Laboratory data

## CoCO3 (R-3c, hexagonal axes, Z = 6, diffraction)
Measured results
unit cell volume: 281.1 Å³, or 9.37 Å³ per atom

## ThCr2B6 (Immm, Z = 2, X-ray diffraction)
Measured results
unit cell volume: 174.1 Å³, or 9.67 Å³ per atom

## KGaSb4 (Pnma, Z = 4, synchrotron powder XRD)
Measured results
unit cell volume: 774 Å³, or 32.25 Å³ per atom

## Ca5(PO4)3F (fluorapatite, P63/m, 42 atoms per cell, 298 K, X-ray diffraction)
Measured results
unit cell volume: 523.2 Å³, or 12.46 Å³ per atom

## Na2ThF6 (β2, hexagonal, P321, Z = 1)
Measured results
unit cell volume: 118.4 Å³, or 13.16 Å³ per atom

## C4H2CuN2O2 (C2/c, Z = 8, 293 K, diffraction)
Measured results
unit cell volume: 961.6 Å³, or 10.93 Å³ per atom

## AlHO2 (Cmc21, 16 atoms per cell, diffraction)
Measured results
unit cell volume: 130.6 Å³, or 8.16 Å³ per atom

## Zn3As2 (Zn3P2 type, P42/nmc, 40 atoms per cell)
Measured results
unit cell volume: 813.3 Å³, or 20.33 Å³ per atom

## W6Co7 (W6Fe7 type (D8_5), R-3m, hexagonal axes, 39 atoms per cell, Co-rich limit of homogeneity range, X-ray diffraction)
Measured results
unit cell volume: 495.1 Å³, or 12.69 Å³ per atom

## GdFe3B4O12 (R32, hexagonal axes, 60 atoms per cell, 297 K, diffraction)
Measured results
unit cell volume: 592.1 Å³, or 9.87 Å³ per atom

## K3Li2Nb5O15 (tungsten bronze, P4bm, Z = 2, single crystal, Nb-rich crystal)
Measured results
unit cell volume: 620.3 Å³, or 12.41 Å³ per atom

## H12C5N2O (P21/c, 80 atoms per cell, 293 K, diffraction)
Measured results
unit cell volume: 689.5 Å³, or 8.62 Å³ per atom